Calculated properties

formula, space group, case, method, remark, result, experiment
Ni2Pd4CuZn, P4/mmm, "double counting: fixed, kelvin: 600", PBEsol+DMFT at 600 K with a fixed double counting, -, "percentage of magnetic-ion-derived states at the poorer edge of the DMFT gap Eg, reported as 0 if Eg is zero or set by a wide band 0.0 %", -
monoclinic MgMn2Fe3O8, Cm, -, r²SCAN+U, -, maximum local moment m_max 3.99 μ_B; magnetic polarization J 0.45 T; energy advantage of parallel spin alignment over the best alternative arrangement -97 meV per magnetic atom, -
Ag, Fm-3m, "neutral N interstitial, 27-atom cell, from the pure elements", PBE+D4, doubtful: it includes the strain energy of another functional's geometry, E_form 2.9 eV, -
monoclinic Na2Lu2FeO5, C2/m, -, r²SCAN+U, -, calculated Eg 1.6 eV, -
monoclinic TaWMo2, P2/m, -, DFT-PBEsol, -, Poisson's ratio (Hill) 0.305; polycrystalline longitudinal elastic wave velocity vl 5.492 km/s; polycrystalline transverse sound velocity 2.910 km/s; Debye temperature from elastic constants 385.0 K, -
alpha-MgCl2, R-3m, "sheet, 3 layers", PET-MAD-S 1.6+D3(BJ) (machine-learned potential), -, cleaving energy 0.2 J/m2, -
wurtzite InN, -, +3% biaxial strain in the (0001) plane, DFT-PBEsol, -, Debye temperature from elastic constants 374.1 K, "unstrained InN (wurtzite, P63mc): Debye temperature = 660 K (calorimetric, calorimetry)"
α-KNO3, Pnma, -, DFT (r2SCAN), -, net magnetization 0.0 μ_B/atom, -
tetragonal InNbO4, P-4m2, at 4 GPa, GW (G0W0@PBE), -, calculated smallest direct gap 3.442 eV, -
AlB2-type YB2, P6/mmm, +0.75% biaxial strain in the (10-10) plane, DFT-PBEsol, -, V/N 12 A^3/atom, unstrained YB2 (P6/mmm): volume = 11.98 Å³/atom (diffraction)
VNi3Te8, C2/m, -, rVV10, -, net magnetization 0.2 μ_B/atom, -
tetragonal LiCaWF8, I-4, -, r²SCAN+U, -, heat of formation -3.3 eV per atom, -
half-Heusler MgPdSb, F-43m, -, DFT-PBEsol, -, V/N 21 A^3/atom, -
zinc-blende GaP, -, +0.75% biaxial strain in the (001) plane, PBE+rVV10L, "doubtful: the k-points may have missed a band edge, or a crossing of bands", electron band mass 0.34 mₑ, "GaP (F-43m): electron mass = 0.25 m_e (n-type, cyclotron mass, B along [100], pulsed-field cyclotron resonance)"
orthorhombic Ta2VCN2, Amm2, -, DFT-PBEsol, -, density of states within about 0.2 eV of the Fermi energy 0.206 states/eV per atom; shear modulus (VRH average) 174.2 GPa; modulus of elasticity (Hill average) 440.4 GPa; direction-averaged ωp 3.535 eV; ρ × λ (directional average) 20.45 10⁻¹⁶ Ω m²; Poisson's ratio (Hill) 0.264, -
monoclinic RuVO4, Cc, "double counting: following, kelvin: 600", "PBEsol+DMFT at 600 K, paramagnetic", -, paramagnetic DMFT band gap 0.0 eV; correlation-induced mass enhancement calculated with DMFT 1.7; DMFT Sommerfeld coefficient Cel/T per formula unit 15.1 mJ/(mol K²); largest long-lived local moment of the paramagnet along a single axis from dynamical mean-field theory 0.5 μ_B; largest instantaneous local magnetic moment along one axis from DMFT 1.50 μ_B, -
KNaFe2O4, C2221, -, DFT-PBE, -, heat of formation -1.5 eV per atom, -
Ruddlesden-Popper Ba2ZrO4, I4/mmm, -, DFT-PBE, -, a-axis length 4.229 angstrom; unit-cell edge length c 13.62 angstrom; density 5.861 g/cm³; avg. NN distance rNN 2.280 angstrom, "a = 4.205, c = 13.587 Å (diffraction)"
rhombohedral Sn3IrPO4, R3, -, r²SCAN+rVV10, -, heat of formation -1.6 eV per atom, -
orthorhombic Fe2NBr, Pna21, -, r²SCAN+rVV10, -, density 5.16 g/cm³; energy above the convex hull of competing phases 184 meV atom⁻¹; E_coh per atom 4.20 eV per atom, -
hexagonal MnSc2GaO6, P-6m2, "double counting: following, kelvin: 600", PBEsol+DMFT at 600 K, -, share of the density of states projected onto magnetic ions at the poorer edge of that gap 63 %, -
hexagonal CaCdSn, P-62m, -, r²SCAN+rVV10, -, heat of formation -0.6 eV per atom, -
cubic TiRu2Al, Fm-3m, on the lattice of TiNi2Al, DFT (r2SCAN), -, intrinsic resistivity at 300 K 17 μΩ cm, -
trigonal AuGaPAs, P3m1, -, DFT-PBEsol, -, lowest optical phonon frequency at Γ (imaginary shown as negative) 48.04 cm^-1, -
trigonal SrGaSiH, P3m1, -, DFT-PBE, -, reciprocal of the direction-averaged inverse hole effective mass 0.492 mₑ, -
VO, R3m, "double counting: following, kelvin: 600", PBEsol+DMFT at 600 K, -, "percentage of magnetic-ion-derived states at the poorer edge of the DMFT gap Eg, reported as 0 if Eg is zero or set by a wide band 93 %", -
cubic K3Bi, Fm-3m, at 1.5 GPa, DFT (LDA), doubtful, reciprocal of the direction-averaged inverse hole effective mass 0.766 mₑ, -
tetragonal CoOsTaO6, P42nm, -, DFT (r2SCAN), -, calculated Eg (direct) 1.20 eV, -
tetragonal CsPdPtGe2, I4mm, -, r²SCAN+rVV10, -, density 7.44 g/cm³; E_coh per atom 4.12 eV per atom; density of states at the Fermi level 0.43 per eV per atom, -
orthorhombic AgGaSeS, I212121, -, hybrid DFT (HSE06), -, calculated Eg (direct) 1.83 eV; density 5.13 g/cm³; energy above the convex hull of competing phases 5 meV atom⁻¹, "AgGaSeS (alloy, I-42d): band gap = 2.33 eV (nanostructure, UV-vis absorption edge extrapolation)"
rhombohedral LiReO4, R-3m, -, DFT-PBE, -, density 3.15 g/cm³; energy above the convex hull of competing phases 13 meV atom⁻¹; E_coh per atom 5.58 eV per atom, LiReO4 (P-1): density = 4.81 g/cm³
face-centered cubic Ir, -, -, DFT-PBEsol, -, bulk modulus B0 391 GPa, bulk modulus = 355 GPa (fcc)